Simulation summary

We ran PBEsol+DMFT on Ni1 Ru1 W2 (P4/mmm, no. 123) and found that its γ is 6.172 mJ/(mol K²).

We ran r²SCAN on YAg6Al6 (Immm) and found that its E_hull is 23 meV atom⁻¹, its cohesive energy is 3.48 eV/atom, its density of states at the Fermi level is 0.25 per eV per atom, its unrenormalized Sommerfeld coefficient γ0 is 7.5 mJ/(mol K²) and its mass density is 6.50 g cm⁻³.

When Cu1 Nb1 Pt1 Ru1 (Pmmm, no. 47) is calculated with GGA-PBEsol, the lowest optical phonon frequency at Γ (imaginary shown as negative) is 111.3 1/cm, the orientation-averaged linear thermal expansion coefficient αL(300 K) is 8.212 10⁻⁶/K, the mode-averaged Grüneisen parameter at room temperature is 2.249, the constant-pressure heat capacity (Cp) at room temperature is 96.84 J/(mol K) and the entropy at 298.15 K is 132.44 J/(mol K).

We ran PBEsol+DMFT on CoPtCu10 (C2/m) and found that its γ is 52.48 mJ/(mol K²).

When Ba3 In3 Sr2 (Immm, no. 71) is calculated with r²SCAN, the E_hull is 78 meV atom⁻¹, the cohesive energy is 2.51 eV/atom, the density of states at the Fermi level is 0.72 per eV per atom, the unrenormalized Sommerfeld coefficient γ0 is 13.68 mJ/(mol K²) and the mass density is 4.50 g cm⁻³.

When Na1 O12 Pu4 (C2/m, no. 12) is calculated with r²SCAN, the E_hull is 108 meV atom⁻¹, the cohesive energy is 5.46 eV/atom, the density of states at the Fermi level is 0.10 per eV per atom, the unrenormalized Sommerfeld coefficient γ0 is 3.7 mJ/(mol K²), the mass density is 7.23 g cm⁻³ and the ΔEf with SOC is -2.723 eV/atom.

We ran r²SCAN on Ag1 Ba2 Ga3 In4 (P-4m2, no. 115) and found that its E_hull is 28 meV atom⁻¹, its cohesive energy is 2.97 eV/atom, its density of states at the Fermi level is 0.30 per eV per atom, its unrenormalized Sommerfeld coefficient γ0 is 7.1 mJ/(mol K²) and its mass density is 6.62 g cm⁻³.

When LaNi2P2 (I4/mmm) is calculated with PBEsol+DMFT, the γ is 4.845 mJ/(mol K²). When it is measured, the Sommerfeld coefficient is 7.4 mJ/(mol K²) (at low temperatures, from the heat capacity, on a polycrystal).

We ran r2SCAN+U on Cs4Pb3PuBr12 (C2/m) and found that its E_hull is 53 meV atom⁻¹, its density of states at the Fermi level is 0.21 per eV per atom, its unrenormalized Sommerfeld coefficient γ0 is 9.8 mJ/(mol K²), its mass density is 4.75 g cm⁻³ and its D(EF) with spin-orbit interaction is 0.39 per eV per atom.

We ran r2SCAN+rVV10, harmonic on TaS3 (P21/m) and found that its r2SCAN ratio of the top to the bottom of the first phonon gap (1 if gapless) is 1, its phonon zero-point energy computed with the r2SCAN functional is 44.8 meV atom⁻¹ and its DFT (r2SCAN) vibrational entropy at T = 298 K is 103.6 J/(mol K).

When Co1 Fe1 Ga2 Mn2 Mo2 (P-4m2, no. 115) is calculated with PBEsol+DMFT, the γ is 23.560 mJ/(mol K²).

We ran r²SCAN on magnesium metagermanate (MgGeO3) (C2/m, no. 12) and found that its lowest optical phonon frequency at Γ (imaginary shown as negative) is 118.0 1/cm, its orientation-averaged linear thermal expansion coefficient αL(300 K) is 6.867 10⁻⁶/K, its mode-averaged Grüneisen parameter at room temperature is 0.986, its constant-pressure heat capacity (Cp) at room temperature is 89.05 J/(mol K) and its entropy at 298.15 K is 78.00 J/(mol K). In experiments on MgGeO3 (R-3), the linear thermal expansion coefficient is 7.77 10⁻⁶/K (333 K, X-ray powder diffraction). In experiments on MgGeO3 (phase not stated), the standard entropy is 70.5 J/(mol K) (298 K).

When Al4 Cu1 Mn3 (Pmmm, no. 47) is calculated with r²SCAN, the E_hull is 17 meV atom⁻¹, the cohesive energy is 3.78 eV/atom, the density of states at the Fermi level is 0.34 per eV per atom, the unrenormalized Sommerfeld coefficient γ0 is 6.40 mJ/(mol K²) and the mass density is 5.17 g cm⁻³.

We ran PBEsol+DMFT on N2 Nb3 O1 (P4/mmm, no. 123) and found that its γ is 7.770 mJ/(mol K²).

When Mg2 O8 Te3 (C2/c, no. 15) is calculated with r²SCAN, the molar heat capacity at constant volume at 50 K is 42 J/(mol K), the molar heat capacity at constant volume at 100 K is 104 J/(mol K), the molar heat capacity at constant volume at 200 K is 196 J/(mol K), the molar heat capacity at constant volume at 298 K is 247 J/(mol K), the molar heat capacity at constant volume at 600 K is 300 J/(mol K) and the molar heat capacity at constant volume at 1000 K is 315 J/(mol K).

We ran r²SCAN on Ca3 O6 Ru1 (P2_1/c, no. 14) and found that its S_vib at 50 K is 11 J/(mol K), its S_vib at 100 K is 48 J/(mol K), its S_vib at 200 K is 132 J/(mol K), its S_vib at 298 K is 205 J/(mol K), its S_vib at 600 K is 359 J/(mol K) and its S_vib at 1000 K is 482 J/(mol K).

When Ta3Mn3N (I41md) is calculated with r²SCAN, the E_hull is 0.0 meV atom⁻¹, the cohesive energy is 5.98 eV/atom, the density of states at the Fermi level is 0.41 per eV per atom, the unrenormalized Sommerfeld coefficient γ0 is 6.79 mJ/(mol K²), the mass density is 12.5 g cm⁻³ and the ΔEf with SOC is -0.508 eV/atom.

We ran PBEsol+DMFT on a (101)-oriented Co1 Ir2 surface (I4/mmm, no. 139) (thickness t = 10.3 Å) and found that its γ is 21.216 mJ/(mol K²).

When Pt1 Sb1 Sr1 (P-6m2, no. 187) is calculated with r2SCAN+rVV10, the specific heat (300 K) is 0.186 kJ/(kg K) and the electronic heat capacity is 0.9 J/(mol K).

When Ba2 Bi5 Pt1 (I4mm, no. 107) is calculated with r2SCAN+rVV10, the E_hull is 129 meV atom⁻¹, the cohesive energy is 3.48 eV/atom, the density of states at the Fermi level is 0.38 per eV per atom, the unrenormalized Sommerfeld coefficient γ0 is 7.12 mJ/(mol K²), the mass density is 9.19 g cm⁻³ and the ΔEf with SOC is -0.562 eV/atom.

We ran PBEsol+DMFT on the (11-20) surface of IrCo2NiGa4 (R-3m) (6.2 Å film) and found that its γ is 24.760 mJ/(mol K²).

When Os2 P2 Th1 (Pnma, no. 62) is calculated with r2SCAN+rVV10, harmonic, the r2SCAN ratio of the top to the bottom of the first phonon gap (1 if gapless) is 1.48, the phonon zero-point energy computed with the r2SCAN functional is 41.1 meV atom⁻¹ and the DFT (r2SCAN) vibrational entropy at T = 298 K is 144.0 J/(mol K).

We ran PBEsol+DMFT on Co2Nb3Ge4 (C2/m) (on the lattice of Co2Hf3Ge4) and found that its γ is 36.756 mJ/(mol K²).

We ran r²SCAN on Ga3 Mn2 Ti1 (Cmmm, no. 65) and found that its E_hull is 17 meV atom⁻¹, its cohesive energy is 3.61 eV/atom, its density of states at the Fermi level is 0.30 per eV per atom, its unrenormalized Sommerfeld coefficient γ0 is 4.26 mJ/(mol K²) and its mass density is 6.90 g cm⁻³.

We ran r2SCAN+rVV10 on amorphous TiO2–BaO (82 mol% TiO2, 18 mol% BaO) (remark: a learned potential made the glass) and found that its phonon entropy Sph (T = 300 K) is 2.31 k_B per atom and its phonon zero-point energy is 70.8 meV atom⁻¹.

When Ni1 Sc3 Si3 (C2/m, no. 12) is calculated with r²SCAN, the molar heat capacity at constant volume at 50 K is 20.3 J/(mol K), the molar heat capacity at constant volume at 100 K is 74.2 J/(mol K), the molar heat capacity at constant volume at 200 K is 134.4 J/(mol K), the molar heat capacity at constant volume at 298 K is 154.0 J/(mol K), the molar heat capacity at constant volume at 600 K is 169.4 J/(mol K) and the molar heat capacity at constant volume at 1000 K is 172.9 J/(mol K).

We ran r2SCAN+rVV10 on Ba6AuP2N (P21/c) and found that its E_hull is 79 meV atom⁻¹, its cohesive energy is 3.80 eV/atom, its density of states at the Fermi level is 0.18 per eV per atom, its unrenormalized Sommerfeld coefficient γ0 is 4.3 mJ/(mol K²), its mass density is 5.36 g cm⁻³ and its ΔEf with SOC is -0.894 eV/atom.

We ran r²SCAN on Ba2CuF6 (Cmce) and found that its static bulk modulus is 60 GPa, its incompressibility at 0 K is 58 GPa, its incompressibility at room temperature is 52 GPa, its Cp(300 K) is 211.5 J/(mol K) and its specific heat (300 K) is 0.467 kJ/(kg K).

We ran r²SCAN on Fe3 Mo1 Ti4 (P4/mmm, no. 123) and found that its E_hull is 55 meV atom⁻¹, its cohesive energy is 4.94 eV/atom, its density of states at the Fermi level is 0.50 per eV per atom, its unrenormalized Sommerfeld coefficient γ0 is 9.36 mJ/(mol K²) and its mass density is 7.01 g cm⁻³.

We ran r2SCAN+rVV10 on Ce1 Cs2 Se4 Th1 (P2/m, no. 10) and found that its E_hull is 16 meV atom⁻¹, its cohesive energy is 4.78 eV/atom, its density of states at the Fermi level is 0.72 per eV per atom, its unrenormalized Sommerfeld coefficient γ0 is 13.60 mJ/(mol K²), its mass density is 5.80 g cm⁻³ and its ΔEf with SOC is -1.899 eV/atom.

We ran r2SCAN+rVV10 on amorphous In62Ga38 oxide (remark: a learned potential made the glass) and found that its phonon entropy Sph (T = 300 K) is 2.57 k_B per atom and its phonon zero-point energy is 64.0 meV atom⁻¹.

We ran r²SCAN on Ag1 Au2 Zn6 (C2/m, no. 12) and found that its E_hull is 63 meV atom⁻¹, its cohesive energy is 2.16 eV/atom, its density of states at the Fermi level is 0.28 per eV per atom, its unrenormalized Sommerfeld coefficient γ0 is 5.94 mJ/(mol K²), its mass density is 10 g cm⁻³ and its ΔEf with SOC is -0.107 eV/atom.